{"formula": "LaNiBi intermetallic", "sg": "F-43m", "xc": "DFT (r2SCAN)", "formation energy per atom [eV atom⁻¹]": -0.76}
{"formula": "orthorhombic BaSi2", "case": "at 300 K", "experiment": "thermal conductivity = 1.38 W/(m K) (polycrystal, 295 K), thermal conductivity = 1.6 W/(m K) (polycrystal, 295 K)", "xc": "DFT (r2SCAN)", "κL,a [W m⁻¹ K⁻¹]": 1.3, "lattice thermal conductivity along the b axis [W m⁻¹ K⁻¹]": 1.6, "LTC along the c-axis [W m⁻¹ K⁻¹]": 1.4}
{"formula": "scandium zirconium sulfide ScZrS", "sg": "P4/nmm", "xc": "SevenNet-0 (machine-learned potential)", "V/N [A^3/atom]": 19.8}
{"formula": "KNbV2O8", "sg": "Pnma", "xc": "DFT (r2SCAN)", "V/N [A^3/atom]": 15.2}
{"formula": "YNiLi", "sg": "Pmma", "xc": "MACE-MPA-0 (machine-learned potential)", "remark": "doubtful: it relaxed to a cell whose proportions differ from the given one's by over 8%; without LO-TO splitting", "top zone-centre optical mode [cm-1]": 360}
{"formula": "PdPtBr6", "sg": "P-31m", "xc": "r2SCAN+rVV10 shifted to the HSE06 gap", "long-wavelength refractive index": 2.54, "optical dielectric constant": 6.47, "index of refraction n for 589 nm light": 2.47, "static electronic birefringence": 0.248, "birefringence value (Δn) at λ = 589 nm": 0.914, "photon energy hν at the 1 per micron onset of direct absorption [eV]": 1.87}
{"formula": "manganese ruthenium phosphide MnRuP4", "sg": "P2/m", "xc": "DFT (r2SCAN)", "remark": "doubtful", "formation energy per atom [eV atom⁻¹]": -0.52}
{"formula": "Na4NpO4(OH)3·2H2O", "sg": "P-1", "xc": "DFT (r2SCAN)", "stiffness coefficient c11 [GPa]": 63.5, "stiffness coefficient c12 [GPa]": 19.8, "stiffness coefficient c13 [GPa]": 27.3, "stiffness coefficient c22 [GPa]": 57.0, "stiffness coefficient c23 [GPa]": 22.3, "stiffness coefficient c33 [GPa]": 71.7}
{"formula": "TiN(110) contact to monolayer WSSe (S side down)", "xc": "r2SCAN+rVV10 with HSE06 band edges", "remark": "this method failed a lab check: a barrier's change between two contacts, against spectra", "Schottky barrier height for electrons [eV]": 0.277, "Schottky barrier height for holes [eV]": 1.65}
{"formula": "CdTe(110)/InSb(110) heterostructure", "xc": "hybrid DFT (HSE06)", "remark": "this method missed its lab check", "conduction band lineup (CdTe measured from InSb) [eV]": 0.45}
{"formula": "cesium neptunium chloride Cs3NpCl6", "sg": "C2/m", "xc": "r2SCAN+rVV10", "absolute local spin moment on Np including SOC [μ_B]": 3.55, "total spin magnetization with SOC [μB per formula unit]": 3.88}
{"formula": "Ir(111) on WO3(−101) (monoclinic tungsten trioxide structure)", "xc": "r2SCAN+rVV10", "remark": "this method failed a lab check: a work of adhesion's change between two substrates", "work of separation W_sep [J m⁻²]": 0.64, "work of adhesion (capped at twice the metal surface energy) [J m⁻²]": 0.64, "equilibrium contact angle [degrees]": 141}
{"formula": "thallium chromium tungsten oxide TlCrWO6", "sg": "P312", "xc": "r2SCAN+U", "minimum tungsten–oxygen bond distance d_min [Å]": 1.92, "minimum chromium–oxygen bond distance d_min [Å]": 1.98, "minimum thallium–oxygen bond distance d_min [Å]": 2.27}
{"formula": "ZrTi2W intermetallic", "sg": "P4/mmm", "xc": "DFT-LDA", "calculated bandgap energy [eV]": 0.00}
{"formula": "cubic Y2O3", "sg": "Ia-3", "case": "N on O's site next to interstitial H", "xc": "DFT (r2SCAN)", "remark": "the host may rearrange around N_O–H_i(+5); N_O–H_i(+5) may not be converged", "complex binding energy (positive = bound) for N_O^{+4} + H_i^{+1} -> (N_O–H_i)^{+5} [eV]": -1.10}
{"formula": "cesium molybdenum sulfide CsMo3S3", "sg": "P63/m", "xc": "DFT (r2SCAN)", "minimum molybdenum–sulfur bond distance d_min [Å]": 2.49, "minimum cesium–sulfur bond distance d_min [Å]": 3.63}
{"formula": "LiNbPt6 intermetallic", "sg": "P4/mmm", "xc": "DFT (r2SCAN)", "ħω_p (intraband, unscreened) [eV]": 4.43, "minimum unscreened ħω_p over polarizations [eV]": 3.87, "solar absorptance of an opaque sample [%]": 37, "visible transmittance T_vis at a film thickness of 10 nm [%]": 11, "hyperbolic bandwidth [eV]": 0.00, "average interband dielectric loss factor ε″ over the 800–2500 nm band": 40}
{"formula": "Mg11Rh4In9", "sg": "Cmmm", "xc": "DFT (r2SCAN)", "ρλ product along the least favorable axis [×10⁻¹⁶ Ω m²]": 25.1}
{"formula": "strontium palladium tin phosphide SrPd7Sn2P2", "sg": "C2/m", "xc": "DFT (r2SCAN)", "electric field gradient Vzz at P [×10²¹ V/m²]": -1.28, "EFG asymmetry parameter η at the P site": 0.05}
{"formula": "copper oxide Cu8O7", "sg": "Cm", "xc": "DFT (r2SCAN)", "stiffness coefficient c11 [GPa]": 248, "stiffness coefficient c12 [GPa]": 94.4, "stiffness coefficient c13 [GPa]": 148, "stiffness coefficient c22 [GPa]": 205, "stiffness coefficient c23 [GPa]": 59.1, "stiffness coefficient c33 [GPa]": 163}
{"formula": "barium praseodymium cobalt oxide Ba2Pr2Co4O11", "sg": "P2/m", "xc": "r2SCAN+U", "bulk modulus [GPa]": 143}
{"formula": "Nb2O5", "sg": "P21/m", "case": "at 300 K", "xc": "r2SCAN+rVV10", "median mean free path (MFP) of heat-conducting phonons [nm]": 16, "median phonon group velocity (heat-carrying modes) [km/s]": 3.1, "κ-weighted median phonon relaxation time [ps]": 5.2}
{"formula": "NbRuSn intermetallic", "sg": "P-62m", "xc": "DFT (r2SCAN)", "D(EF) with spin-orbit interaction [per eV per atom]": 0.39}
{"formula": "Na2NiCl2F2", "sg": "C2/m", "xc": "r2SCAN+U", "electric field gradient Vzz at Na [×10²¹ V/m²]": 0.69, "EFG asymmetry parameter η at the Na site": 0.47, "absolute value of the nuclear quadrupole coupling constant of sodium [MHz]": 1.74, "Na NQR frequency ν_NQR (highest line) [MHz]": 0.903, "electric field gradient Vzz at Ni [×10²¹ V/m²]": -7.92, "EFG asymmetry parameter η at the Ni site": 0.03}
{"formula": "MnAlGe", "sg": "I4mm", "case": "on the lattice of MnAlSi", "xc": "BEEF-vdW", "lowest optical phonon frequency at Γ (imaginary shown as negative) [cm-1]": 257.3}
{"formula": "strontium ruthenium gold nitride Sr2RuAuN", "sg": "P4/mmm", "xc": "DFT (r2SCAN)", "Bader partial charge averaged over Sr sites [e]": 1.40, "Bader partial charge averaged over Ru sites [e]": -0.21, "Bader partial charge averaged over Au sites [e]": -1.16, "Bader partial charge averaged over N sites [e]": -1.42}
{"formula": "Fe5Co2 intermetallic", "sg": "C2/m", "xc": "DFT (r2SCAN)", "magnetic moment per atom [μB per atom]": 2.45}
{"formula": "platinum indium germanide Pt5InGe", "sg": "P4/mmm", "xc": "TM", "formation energy per atom [eV atom⁻¹]": -0.42}
{"formula": "thallium cadmium neptunium sulfide Tl2CdNpS4", "sg": "P2/m", "xc": "r2SCAN+rVV10", "V/N [A^3/atom]": 25.1}
{"formula": "CsPmIn2Br6", "sg": "R3", "xc": "r2SCAN+rVV10", "V/N [A^3/atom]": 38.5}
{"formula": "strontium lanthanum nickel oxide SrLaNiO4", "sg": "I4mm", "xc": "r2SCAN+U", "d ln μ/d ln V of the magnetic moment μ": 1.37, "hydrostatic bulk modulus [GPa]": 146}
{"formula": "Ba2YFe3O8", "sg": "P4/mmm", "case": "(101) surface, ending in O over YFeO, from the bulk band edges", "xc": "r2SCAN+U", "CBM depth below vacuum [eV]": 2.95}